DFT results

r2SCAN + SOC gives electrons in Y$_{4}$C$_{3}$ (space group I$\bar{4}$3d) (remark: The undoped crystal's own electrons and holes change the coefficient by 10 μV/K or more up to 10¹⁸ per cm³ at 900 K, and the second set's often at heavier doping and lower temperature too. Those values hang on the gap, and on giving electrons and holes the same relaxation time. r2SCAN usually makes a gap too narrow. HSE06 gives these bands a gap of 1.13 eV) a highest power factor over relaxation time (300 K) of 7.0 ×10¹⁰ W/(m K² s), a highest power factor over relaxation time (600 K) of 18 ×10¹⁰ W/(m K² s) and a highest power factor over relaxation time (900 K) of 30 ×10¹⁰ W/(m K² s).
r2SCAN meta-GGA predicts that Sr(NH$_{2}$)$_{2}$ (space group I4$_{1}$/amd) (remark: has imaginary modes; without LO-TO splitting) has a highest zone-center phonon frequency of 3466 cm⁻¹. When it is measured, the highest zone-centre phonon is 3269 cm⁻¹ (IR spectroscopy).
r2SCAN+rVV10 with HSE06 band edges predicts that ZrSeS/SnS$_{2}$ bilayer (remark: this method failed a lab check: barrier for holes) has a hole barrier from the lower sheet into the upper of -1.130 eV.
r2SCAN meta-GGA predicts that La$_{4}$CoPt (space group C2/c) has a formation energy of -0.42 eV per atom.
r2SCAN meta-GGA predicts that WPd$_{3}$Cu$_{2}$ (space group P4/mmm) (+2% (001) biaxial strain, out-of-plane dimension fixed) has a mean distance to the nearest neighbour of 2.669 Å, a shortest distance from Pd to its first shell of neighbours of 2.624 Å and a longest distance from Pd to its first shell of neighbours of 2.830 Å.
r2SCAN meta-GGA gives LuOF (space group R$\bar{3}$m) (in the DyOF lattice) a shear modulus (Hill average) of 56.64 GPa, a Young's modulus (Hill average) of 144.8 GPa, an elastic constant C11 of 201.9 GPa, an elastic constant C12 of 75.41 GPa and an elastic constant C13 of 75.07 GPa.
HSE06 hybrid DFT predicts that glassy Al$_{19.3}$Si$_{19.3}$O$_{49.1}$N$_{12.3}$ (remark: a learned potential made the glass) has a calculated gap with tail states of 4.675 eV.
r2SCAN shifted to the HSE06 gap gives MnCr$_{2}$GeSe$_{6}$ (space group R3) a calculated onset above band gap of 0.12 eV, an onset of direct absorption at 10 per μm of 1.01 eV, a direct absorption at 589 nm of 46 per μm and an efficiency of an ideal solar cell 0.5 μm thick by direct absorption of 25.2 %.
HSE06 + SOC gives holes in CdI2-type MgI$_{2}$ a Seebeck coefficient at 900 K (doping 1e+18 per cm³) of 724 μV/K, a Seebeck coefficient at 900 K (doping 1e+19 per cm³) of 526 μV/K, a Seebeck coefficient at 900 K (doping 1e+20 per cm³) of 329 μV/K and a Seebeck coefficient at 900 K (doping 1e+21 per cm³) of 147 μV/K.
r2SCAN meta-GGA predicts that PdCuGa4 (space group I4/mcm) has a quadrupole coupling size (Cu) of 24.1 MHz, a highest NQR line (Cu) of 12.1 MHz, a field gradient Vzz (Ga) of -3.48 ×10²¹ V/m², a field gradient's asymmetry (Ga) of 0.40, a quadrupole coupling size (Ga) of 14.4 MHz and a highest NQR line (Ga) of 7.39 MHz.
r2SCAN+rVV10 predicts that glassy Si$_{19.2}$P$_{8.8}$Al$_{4.6}$O$_{67.4}$ (remark: a learned potential made the glass) has a harmonic heat capacity (100 K) of 0.266 J/(g K), a harmonic heat capacity (150 K) of 0.414 J/(g K), a harmonic heat capacity (200 K) of 0.540 J/(g K), a harmonic heat capacity (250 K) of 0.646 J/(g K), a harmonic heat capacity (300 K) of 0.735 J/(g K) and a harmonic heat capacity (400 K) of 0.871 J/(g K).
r2SCAN meta-GGA predicts that ordered Ba$_{0.5}$Ca$_{0.5}$Sn$_{2}$ (space group F$\bar{4}$3m) has an interband ε2 (0.5 eV) of 369, an interband ε2 (0.75 eV) of 109, an interband ε2 (1 eV) of 46, an interband ε2 (1.25 eV) of 22, an interband ε2 (1.5 eV) of 17 and an interband ε2 (2 eV) of 11.
r2SCAN meta-GGA predicts that sulvanite-type Cu$_{3}$TaSe$_{4}$ (space group P$\bar{4}$3m) (T/K = 600) has a median free path (heat carriers) of 68 nm, a median speed (heat carriers) of 1.8 km/s and a median lifetime (heat carriers) of 35 ps.
r2SCAN meta-GGA gives HfGaAl (space group Cmmm) a bulk modulus of 115 GPa.
r2SCAN+rVV10 predicts that the (20-1) surface of InGa2Te3 (space group C2/m) has a surface ionization energy of 5.23 eV.
HSE06 + SOC predicts that holes in orthorhombic CsPbBr3 (space group Pnma) has a Seebeck coefficient at 300 K (doping 1e+18 per cm³) of 637 μV/K, a Seebeck coefficient at 300 K (doping 1e+19 per cm³) of 440 μV/K, a Seebeck coefficient at 300 K (doping 1e+20 per cm³) of 251 μV/K and a Seebeck coefficient at 300 K (doping 1e+21 per cm³) of 102 μV/K.
r2SCAN+rVV10 gives Y8Si3AsTe4 (space group R-3m) an interband ε2 (0.5 eV) of 0.44, an interband ε2 (0.75 eV) of 1.1, an interband ε2 (1 eV) of 3.4, an interband ε2 (1.25 eV) of 9.3, an interband ε2 (1.5 eV) of 12 and an interband ε2 (2 eV) of 11.
r2SCAN meta-GGA predicts that Sc$_{5}$Mg$_{2}$Ir$_{2}$Au (space group P4/mbm) has a calculated band gap with spin-orbit coupling of 0.00 eV.
r2SCAN meta-GGA predicts that HfSi$_{2}$GeO$_{8}$ (space group Cmm2) (at a pressure of 3 GPa) has a lowest optical phonon at the zone centre (negative if imaginary) of 57.48 cm⁻¹, a mean electronic relative permittivity of 3.859 and a long-wavelength refractive index (mean over directions) of 1.964.
r2SCAN meta-GGA predicts that FeCo$_{2}$Mg$_{4}$ (space group I4/mmm) (remark: doubtful: it relaxed to a cell whose proportions differ from the given one's by over 8%) has a lowest optical phonon at the zone centre (negative if imaginary) of -71.09 cm⁻¹.
r2SCAN meta-GGA gives AlB$_{2}$N$_{2}$P (space group I$\bar{4}$m2) (+3% axial strain in the [110] direction) (remark: without LO-TO splitting) a highest zone-center phonon frequency of 940 cm⁻¹.
r2SCAN meta-GGA gives ZrTiGa (space group P4/nmm) a quadrupole coupling size (Ti) of 16.6 MHz, a highest NQR line (Ti) of 3.55 MHz, a field gradient Vzz (Ga) of -2.08 ×10²¹ V/m², a field gradient's asymmetry (Ga) of 0.00, a quadrupole coupling size (Ga) of 8.60 MHz and a highest NQR line (Ga) of 4.30 MHz.
r2SCAN meta-GGA gives a dilute Si solute in Ti3Cu3O (space group Fd-3m) (remark: it replaces Cu; with a chemical potential of -0.02 eV for the replaced atom) a heat of solution from its element of -1.50 eV.
r2SCAN with HSE06 band edges gives interstitial beryllium in Cd$_{4}$BeS$_{5}$ (space group I$\bar{4}$) (in the growth regime where the defect forms most readily) (remark: further charges may be stable) a formation energy with Fermi level at valence band top (charge +2) of -1.66 eV, a formation energy with Fermi level at valence band top (charge +1) of 0.81 eV and a formation energy with Fermi level at valence band top (charge 0) of 3.37 eV.
r2SCAN with HSE06's shift predicts that amorphous Al61Ti39 oxide (remark: a learned potential made the glass) has a calculated Tauc gap of 4.297 eV and a refractive index at 633 nm of 1.991.
DD-r2SCANH predicts that Rb$_{5}$RhTeO$_{2}$ (space group P4/mmm) has a net magnetic moment of 0.22 μB per atom.
HSE06 hybrid DFT predicts that RaGdAgS$_{3}$ (space group C2/m) has a calculated least direct gap of 2.05 eV.
r2SCAN+U predicts that Ba$_{2}$NiPdO$_{5}$ (space group P2/m) has a density of 6.34 g/cm³, an energy above competing phases of 69 meV/atom and a states at Fermi level of 0.20 per eV per atom.
RPBE predicts that an AgIn(211) slab (space group Pnma) (remark: perhaps lowered by a distortion) has a surface energy of 0.33 J/m².
r2SCAN meta-GGA gives Ba$_{2}$YRuO$_{6}$ (space group Fm$\bar{3}$m) a net magnetic moment of 0.00 μB per atom.
r2SCAN meta-GGA predicts that EuIrIn$_{4}$ (space group Cmcm) has a reflectance (450 nm) of 56 %, a reflectance (550 nm) of 59 %, a reflectance (633 nm) of 59 % and a reflectance (650 nm) of 60 %.
MS0 gives BeCd$_{5}$S$_{6}$ (space group P3m1) (remark: doubtful: it includes the strain energy of another functional's geometry) a formation energy of -0.67 eV per atom.